Simulation summary

## C6H28N6S6Sn2 in P-1
r2SCAN results
mean atomic volume: 11.2 Å^3/atom
experimental value: volume 11.03 Å³/atom (170 K, diffraction)

## ordered ZrTaSi0.5Ge0.5 in Imma, (001) biaxial strain, ε = +1%
r2SCAN results
mean atomic volume: 18.7 Å^3/atom

## beta-CoGa, external pressure of 10 GPa
CHGNet 0.3.0 (machine-learned potential) results
mean atomic volume: 11.4 Å^3/atom
experimental value: CoGa (Pm-3m) at ambient pressure: volume 11.98 Å³/atom (diffraction)

## BiSb3O8 in C2
PET-OMAD-S (machine-learned potential) results
mean atomic volume: 12.9 Å^3/atom